r2SCAN+rVV10 predicts that Al2BaS4 [I422] has an energy above hull of 13 meV/atom, a cohesive energy of 4.87 eV/atom and a density of 3.01 g/cm³.
r2SCAN+U+rVV10 shifted to the HSE06 gap gives CrF4 [C2/c] a refractive index at 589 nm (along c) of 1.63, a refractive index at 589 nm (along b) of 1.80 and a refractive index at 589 nm (perpendicular to the bc plane) of 1.83.
r2SCAN+rVV10 shifted to the HSE06 gap predicts that MgCdBr4 [C2/m] has a refractive index at long wavelengths of 1.92, an electronic permittivity of 3.68, a refractive index at 589 nm of 1.96, a birefringence at long wavelengths of 0.039, a birefringence at 589 nm of 0.043 and a Abbe number of 30.
HSE06 gives GeLaZn [P6_3/mmc] (in the unit cell of CaZnGe) a calculated band gap of 0.00 eV.
r2SCAN + spin-orbit coupling gives conduction-band electrons in N3PSi [P2_1] a highest power factor over relaxation time (300 K) of 18 ×10¹⁰ W/(m K² s), a highest power factor over relaxation time (600 K) of 60 ×10¹⁰ W/(m K² s) and a highest power factor over relaxation time (900 K) of 100 ×10¹⁰ W/(m K² s).
r2SCAN gives Cu3Pt4 [I4/mmm] (remark: without LO-TO splitting) a highest zone-center phonon of 242 cm-1.
r2SCAN predicts that F2FrNa [P4/nmm] has an electrons per atom (filled shells, F 2p) of 5.8 and a band centre from the valence band top (filled shells, F 2p) of -0.79 eV.
r2SCAN+U gives F2FeO4PSr [P2_1/c] an elastic constant (C44) of 44.8 GPa, an elastic constant (C55) of 52.3 GPa, an elastic constant (C66) of 29.6 GPa, an elastic constant (C15) of -15.6 GPa, an elastic constant (C25) of -12.3 GPa and an elastic constant (C35) of -5.1 GPa.
r2SCAN+rVV10 gives ordered Cd0.75Zn0.25Se [P-43m] a field gradient Vzz (Cd) of 3.10 ×10²¹ V/m², a field gradient's asymmetry (Cd) of 0.00, a field gradient Vzz (Zn) of 0.00 ×10²¹ V/m², a field gradient Vzz (Se) of 3.08 ×10²¹ V/m² and a field gradient's asymmetry (Se) of 0.00.
r2SCAN + spin-orbit coupling gives VCr4Al [P4/mmm] an orbital moments (spins along c, V) of -0.026 μB and an orbital moments (spins along a, V) of -0.020 μB.
PBEsol gives RhSnTa4 [I422] a lattice constant a of 6.407 Å, a lattice constant c of 5.224 Å, a density of 14.64 g/cm³ and a mean distance to the nearest neighbour of 2.701 Å.
r2SCAN predicts that Mg14SnZn [Amm2] has an interband ε2 (0.5 eV) of 184, an interband ε2 (0.75 eV) of 124, an interband ε2 (1 eV) of 75, an interband ε2 (1.25 eV) of 47, an interband ε2 (1.5 eV) of 28 and an interband ε2 (2 eV) of 13.
HSE06 gives Y4O5Se [P-3m1] a calculated band gap of 3.25 eV.
PBEsol gives ordered Cd0.5Hg0.5S [P-4m2] (under 2 GPa pressure) a lowest optical phonon at the zone centre (negative if imaginary) of 20.64 cm⁻¹.
PBEsol predicts that ordered Cd0.5Zn0.5S [P-4m2] (+1.6% uniaxial strain parallel to [001]) has a lowest optical phonon at the zone centre (negative if imaginary) of 67.32 cm⁻¹.
r2SCAN gives CsO9P3Zn [R3] a volume of 16.3 Å³/atom.
r2SCAN gives the NpP4S12 (101) surface [I4_1/a] (top layer 2 S, then S and P) a moment within spheres of topmost atoms (Np) of 2.96 μB.
r2SCAN+rVV10 gives C16H10Br2O3 [P-1] an electrons per atom (filled shells, Br 4p) of 5.0 and a band centre from the valence band top (filled shells, Br 4p) of -2.37 eV.
r2SCAN gives Al7C3N3 [P6_3mc] a volume at 300 K of 11.20 Å³/atom, a density at 300 K of 3.04 g/cm³, a static bulk modulus of 181 GPa and a bulk modulus at 0 K of 176 GPa. In experiments on Al7C3N3 (P63mc), the volume is 10.99 Å³/atom (diffraction) and the density is 3.046 g/cm³.
r2SCAN+rVV10 and r2SCAN predicts that GeO6Pd2 [C2/m] has a mean longitudinal polar phonon of 70 meV.
PBEsol+DMFT predicts that V2ZrS4Te2 [P-3m1] has a largest lasting moment of a d shell in the paramagnet of 1.168 μB, a largest instantaneous moment of a d shell of 2.112 μB and a mass enhancement of the quasiparticles of 2.201.
PBEsol predicts that Bi2CsRbZn2 [P4mm] has an elastic constant C33 of 20.10 GPa, an elastic constant C44 of 6.47 GPa, a Poisson's ratio (Hill average) of 0.259, a longitudinal speed of sound in a polycrystal of 2.186 km/s, a transverse speed of sound in a polycrystal of 1.247 km/s and an elastic Debye temperature of 127.9 K.
r2SCAN+rVV10 predicts that Na3CuSe2 [R-3c] has an electron effective mass of 0.34 m_e.
TPSS predicts that Ag2Au8NbTa [P4/mmm] (superlattice with 1/1 periodicity) (remark: doubtful: it includes the strain energy of another functional's geometry) has a formation energy of -0.07 eV/atom.
r2SCAN gives the barite-type BaBeF4 (001) surface (top layer F, then F and Ba, from the bulk band edges) a surface ionization energy of 8.87 eV.
r2SCAN gives orthorhombic KNbO3 (under 5 GPa pressure) a volume of 12.6 Å³/atom. When KNbO3 (Amm2) at ambient pressure is measured, the volume is 12.94 Å³/atom (diffraction).
MACE-MPA-0 (machine-learned potential) predicts that K2ZrTaS6 [Fm-3m] has a formation energy of -1.10 eV/atom.
r2SCAN predicts that Co3FeY2 [P6_3/mmc] has a volume of 15.9 Å³/atom.
HSE06 gives the (V_O + N_O) complex in A-La2O3 (remark: N_O–v_O(+6) has rearranged away from the named sites; N_O–v_O(+6) may not be converged; a level of N_O–v_O may be missing) a transition level above valence band (+6/+4) of 1.54 eV and a transition level below conduction band (+6/+4) of 3.77 eV.
LDA gives Zn3SiS2F6 [P-3m1] (remark: doubtful: it includes the strain energy of another functional's geometry) a formation energy of -2.17 eV/atom.
r2SCAN gives Mg2Rh5SbSi2 [P4/mbm] a nearest neighbours (Rh–Si) of 2.36 Å, a nearest neighbours (Mg–Si) of 2.71 Å and a nearest neighbours (Rh–Sb) of 2.72 Å.
r2SCAN predicts that CdMg2O4Zn [Pm] (remark: doubtful: it includes the strain energy of another functional's geometry) has a formation energy of -2.15 eV/atom.